r²SCANh run on MgCd2WO6 in R3 finished: volume = 12 Å³/atom
PBEsol run on rock-salt yttrium monoarsenide finished: volume = 24 Å³/atom; vs measured: volume = 24.21 Å³/atom (diffraction)
r²SCAN+D3(BJ) run on calcium dicarbide-I in I4/mmm, #139, pressurized to 15 GPa finished: volume = 13 Å³/atom; vs measured: CaC2 (P-1) at ambient pressure: volume = 16.32 Å³/atom (diffraction)
SCAN run on Li2RhGa in F-43m finished: volume = 13 Å³/atom; vs measured: volume = 13.72 Å³/atom (diffraction)
PBE run on Mn2(OH)3Br in P1, #1 finished: volume = 15 Å³/atom
r²SCAN+rVV10 run on Cs2LiAgPo2 in P-4m2, #115 finished: volume = 37 Å³/atom
HSE06 run on NaLiSiF6 in P312, #149 finished: volume = 12 Å³/atom
r²SCAN+rVV10 run on KLiS in P4/nmm, #129 finished: volume = 21 Å³/atom
PBE run on B2 PdCu finished: volume = 14 Å³/atom; vs measured: volume = 13.34 Å³/atom (diffraction)
r²SCAN+rVV10 run on CsMnBi in P4/nmm, #129 finished: volume = 35 Å³/atom
r2SCAN run on 1111-type CaFeAsH finished: volume = 16 Å³/atom
PBEsol run on antifluorite disodium telluride finished: volume = 32 Å³/atom; vs measured: volume = 32.42 Å³/atom (diffraction)
r2SCAN run on RuZn in Pm-3m finished: volume = 13 Å³/atom
rigid-ion Morse (force field) run on MgZnO2 in P-4m2, +1.6% biaxial strain in the (100) plane finished: volume = 12 Å³/atom
PBE run on LaSbTe in Pnma, #62 finished: volume = 32 Å³/atom
r2SCAN run on LiTi2N3 in Immm finished: volume = 9 Å³/atom
r2SCAN run on B1 magnesium monoxide finished: volume = 9 Å³/atom; vs measured: volume = 9.34 Å³/atom (diffraction)
r2SCAN run on Rb2Se2O5 in P1 finished: volume = 21 Å³/atom
PBEsol run on HfCo2Si2 in I4/mmm finished: volume = 13 Å³/atom
r²SCAN+rVV10 run on InPS4 in I-4, #82 finished: volume = 24 Å³/atom; vs measured: volume = 23.87 Å³/atom (diffraction)
PBE+D3(BJ) run on 1T-tantalum(IV) selenide, pressurized to 2 GPa finished: volume = 20 Å³/atom; vs measured: TaSe2 (P63/mmc) at ambient pressure: volume = 21.75 Å³/atom (diffraction)
PET-OMat-S (machine-learned potential) run on ordered Ga0.25Al0.75N in P3m1, #156 finished: volume = 11 Å³/atom
PBEsol run on rock-salt lithium fluoride finished: volume = 8 Å³/atom; vs measured: volume = 8.17 Å³/atom (diffraction)
PBE run on SrCd in Pm-3m finished: volume = 34 Å³/atom; vs measured: volume = 32.07 Å³/atom (diffraction)